Computed values

NiTl3K3F8 [R-3m, No. 166] / r2SCAN+U / saturation magnetization 0.078 T
Ga12PdEr4 [Im-3m, No. 229] / DFT (r2SCAN) / occupation n_4p per Ga atom 2.0 / band center ε_4p − E_F of occupied Ga states -3.60 eV
Co2Pd2Cu [I4mm] / mBEEF / net spin moment 0.82 μ_B/atom
La2Rh4Ge3Si [P-4m2] / DFT (r2SCAN) / hyperbolic spectral bandwidth Δ(ħω) 0.00 eV / mean ε2 over 800–2500 nm (interband only, no Drude term) 39
BiPbAu [Fddd, No. 70] / MACE-MPA-0 (machine-learned potential) / Voigt–Reuss–Hill shear modulus 8.71 GPa / E_VRH 24.82 GPa / total-energy difference E − E_P3m1 2.92 meV per atom / ν (Hill average) 0.425 / polycrystalline P-wave velocity 2.308 km/s / S-wave velocity of the polycrystalline material 0.831 km/s
CaTaO2N [P21/c] / DFT (r2SCAN) / occupation n_5d per Ta atom 2.5 / tantalum 5d band centre (filled states only, valence band top at zero) -4.42 eV / occupation n_2p per O atom 5.0 / oxygen 2p band centre (filled states only, valence band top at zero) -4.22 eV / occupation n_2p per N atom 4.4 / nitrogen 2p band centre (filled states only, valence band top at zero) -1.78 eV
GeSe [Cmcm] / evGW0 from r2SCAN / lowest direct quasiparticle bandgap at the evGW₀ level 1.02 eV [expt.: GeSe (orthorhombic layered, Pnma): smallest direct gap 1.21 eV (300 K, photoreflectance)]
CoNiCaF6 [P42nm, No. 102] / r2SCAN+U and HSE06 / frequency of the strongest IR mode 406 cm⁻¹ / highest infrared intensity among the vibrational modes 796 km/mol / total infrared absorption intensity 2178 km/mol / highest polar longitudinal optical phonon frequency 532 cm⁻¹
FeLiF6 [R-3, No. 148], [0001]–[11-20] shear strain: +5.4% / LDA+U (remark: doubtful: it relaxed to a cell whose proportions differ from the given one's by over 8%) / lowest q = 0 optical phonon frequency ν_opt (minus sign if imaginary) 147.8 cm⁻¹
monolayer BiOI on Cd(0001) / r2SCAN+rVV10 / work of separation without relaxation 0.348 J/m^2 / interfacial spacing 3.50 Å / contact work function 3.89 eV / change in vacuum level upon adsorption of the 2D material 0.401 eV
MoErO4F [P21/c, No. 14], Er monovacancy / r2SCAN with HSE06 band edges (remark: 4f levels left out) / (+1/+2) CTL above the VBM 0.65 eV / (+1/+2) CTL below the CBM 4.58 eV / (-1/+1) CTL above the VBM 1.74 eV / (-1/+1) CTL below the CBM 3.50 eV / (-3/-2) CTL above the VBM 2.33 eV / (-3/-2) CTL below the CBM 2.91 eV
CrBa3S5(0001) slab [P63/mcm, No. 193] / DFT (r2SCAN) (remark: perhaps lowered by a distortion) / specific surface energy 0.51 J/m^2
Nd4O4Se3 [Amm2, No. 38] / DFT (r2SCAN) / elastic modulus c44 48.5 GPa / elastic modulus c55 8.8 GPa / elastic modulus c66 51.7 GPa
Ruddlesden–Popper Ti2Nd2O5S2 / hybrid DFT (HSE06) (remark: 4f levels left out) / calculated energy gap 2.03 eV
CoGa3 [P42/mnm] / DFT (r2SCAN) / calculated energy gap 0.00 eV [expt.: band gap 0 eV (tetragonal, a metal, no gap)]
FeNb4Si [I422, No. 97] / DFT (r2SCAN) / average Bader volume of Nb 16.4 Å3 / average Bader volume of Fe 14.6 Å3 / average Bader volume of Si 17.0 Å3
Er2V2O7 [Fd-3m] / r2SCAN+U and HSE06 / highest polar longitudinal optical phonon frequency 743 cm⁻¹
TiW [Cmmm] / DFT (r2SCAN) / mass per unit volume 12.02 g/cc / energy above the convex hull of competing phases 68 meV per atom / cohesive energy per atom 6.31 eV/atom
BaTeO4 [P21/c, No. 14], at a temperature of 600 K / DFT (r2SCAN) / force from third-order IFCs as % of that from second-order IFCs at classical thermal displacements 20 / percent 4-phonon contribution to τ⁻¹ of heat-carrying phonons 16 / percentage contribution of tunneling to thermal conductivity 23
AuFeZr2 [P4/mmm, No. 123] / DFT (r2SCAN) / elastic modulus c11 176 GPa / elastic modulus c12 88.2 GPa / elastic modulus c13 113 GPa / elastic modulus c33 176 GPa / elastic modulus c44 21.4 GPa / elastic modulus c66 24.7 GPa
C6H8BaN6O8 [P-1] / r2SCAN+rVV10 / occupation n_2p per N atom 4.0 / nitrogen 2p band centre (filled states only, valence band top at zero) -4.76 eV / occupation n_1s per H atom 0.4 / hydrogen 1s band centre (filled states only, valence band top at zero) -7.17 eV
Al4PAs3 [Amm2, No. 38], in the unit cell of Ga4PAs3 / DFT-PBEsol / calculated energy gap 1.15 eV
Lu2PdAl6 [P-3m1] / hybrid DFT (HSE06) / calculated energy gap 0.00 eV
Sr4GeTe5 [I4, No. 79] / r2SCAN+rVV10 and r2SCAN / α_h 3.19 / hole polaron binding energy 48 meV / m* (hole polaron) 1.6 m0 / average longitudinal optical (LO) phonon energy 14 meV
La2MnZnAs2O2 [P-4m2], at 300 K / DFT (r2SCAN) / lattice contribution to the thermal conductivity 7.7 W/m·K / isotopically pure κ_ph 7.7 W/m·K / lattice thermal conductivity at a grain size of 100 nm 4.9 W/m·K / lattice thermal diffusivity 3.9 mm²/s / C_V 1.97 MJ/(m³ K) / anharmonic linewidth/frequency (heat-capacity-weighted, %) 1.4
Cu2CdZnO4 [I-42m] / PET-OMat-S (machine-learned potential) / lowest q = 0 optical phonon frequency ν_opt (minus sign if imaginary) 102.0 cm⁻¹
Li2TaO3 [Immm], (101) surface, ending in TaO over Li / DFT (r2SCAN) / work function 3.11 eV
TcRb2O4 [Pnma, No. 62] / DFT (r2SCAN) / Tc atomic magnetic moment μ(Tc) 0.41 μB
Ir4RhNb5 [P4/mmm, No. 123] / DFT (r2SCAN) / volume-normalized absorption cross section of a small nanosphere in water (400–700 nm) 8.3 μm²/μm³ / volume-normalized absorption cross section of a small nanosphere in water (700–1350 nm) 6.3 μm²/μm³
GaInSe3 [C2/m, No. 12] / r2SCAN with spin–orbit coupling / band gap E_g including spin-orbit coupling (r2SCAN) 0.99 eV
Li3CrF6 [Pna21] / r2SCAN+U / energy above the convex hull 0.0 meV per atom / mass per unit volume 3.14 g/cc
Sr3MgO [Pm-3m] / LDA+U / bulk modulus B_0 38 GPa